First-principles data

Calculations on the (0001) surface of CuGeAsTe (space group R3m) with r2SCAN yield an adsorption energy of H by r2SCAN of 0.22 eV.
With WC, we obtain for YBO2Se (space group Cmc21) a calculated band gap of 2.30 eV. Experiment gives it a band gap of 3.45 eV (optical).
Calculations on SrRhPdSnSb (space group P4/nmm) with HSE06 yield a calculated band gap of 0.00 eV.
Calculations on C₁₂H₁₆Cl₂N₂Si (space group P1̄) with r2SCAN+rVV10 yield an elastic constant (C11) of 17.6 GPa, an elastic constant (C12) of 11.4 GPa, an elastic constant (C13) of 9.9 GPa, an elastic constant (C22) of 22.3 GPa, an elastic constant (C23) of 10.2 GPa and an elastic constant (C33) of 22.6 GPa.
Calculations on AgSb5 (space group Cmmm) with r2SCAN+rVV10 yield a reflectance (450 nm) of 84 %, a reflectance (550 nm) of 82 %, a reflectance (633 nm) of 81 % and a reflectance (650 nm) of 81 %.
Calculations on Pm-3m SrTiO3(110) on F-43m ZnTe(110), fit 2 with r2SCAN+rVV10 yield a work of separation of 0.351 J/m², a shortest distance across of 1.96 Å and an interface dipole of -0.277 eV.
Calculations on Cs₂NaSb (space group P6₃/mmc) with r2SCAN+rVV10 yield a nearest neighbours (Na–Sb) of 3.33 Å and a nearest neighbours (Cs–Sb) of 3.90 Å.
Calculations on WMoSe₂S₂ (space group P3̄m1) (600 K) with r2SCAN+rVV10 yield a lattice thermal conductivity of 29 W/(m K), an isotopically pure lattice thermal conductivity of 31 W/(m K), a lattice thermal conductivity in 100 nm grains of 15 W/(m K), a lattice thermal diffusivity of 14 mm²/s, an isochoric heat capacity of 2.07 MJ/(m³ K) and a heat capacity weighted anharmonic linewidth percent of frequency of 0.50.